haradaite (VSrSi2O7) by r2SCAN+U -> formation energy from the elements -3.08 eV/atom
W4Ta (No. 166) by LDA (remark: doubtful: it includes the strain energy of another functional's geometry) -> formation energy from the elements -0.07 eV/atom
Ni2Co7Zr3 (No. 166) by r²SCAN -> formation energy from the elements -0.23 eV/atom
NaCNS (No. 62) by r²SCAN -> formation energy from the elements -0.48 eV/atom [measured: formation enthalpy -41.73 kcal/mol, or -0.4524 eV/atom (thiocyanate, 298 K)]
Sr2CeRhO6 (P21/c) by r²SCAN -> formation energy from the elements -2.64 eV/atom
MnRh3Sb4 (P2/m) by r2SCAN+rVV10 -> formation energy from the elements -0.43 eV/atom
BiNa2Rb (No. 225) by GGA-PBEsol -> formation energy from the elements -0.38 eV/atom
ZrAg2I8 (No. 12) by r2SCAN+rVV10 -> formation energy from the elements -0.52 eV/atom
AuHf (No. 63) by r²SCAN -> formation energy from the elements -0.51 eV/atom
KLuGeSe3 (P21/m) by r2SCAN+rVV10 -> formation energy from the elements -1.39 eV/atom
Ra2AcRuO6 (R-3) by r²SCAN -> formation energy from the elements -2.55 eV/atom
ThSi2-type USi2 by MACE-MPA-0 (machine-learned potential) -> formation energy from the elements -0.31 eV/atom [measured: formation enthalpy -131 kJ/mol (direct-reaction calorimetry)]
Cr2Ta2C3 (No. 166), NSP calculation by r²SCAN -> formation energy from the elements -0.28 eV/atom
PtCoSi4 (No. 166) by LDA -> formation energy from the elements -0.56 eV/atom
CuPt-ordered InP0.5As0.5 by WC (remark: doubtful: it includes the strain energy of another functional's geometry) -> formation energy from the elements -0.20 eV/atom
CuHo2BaO5 (No. 62) by PBE+D3 -> formation energy from the elements -2.79 eV/atom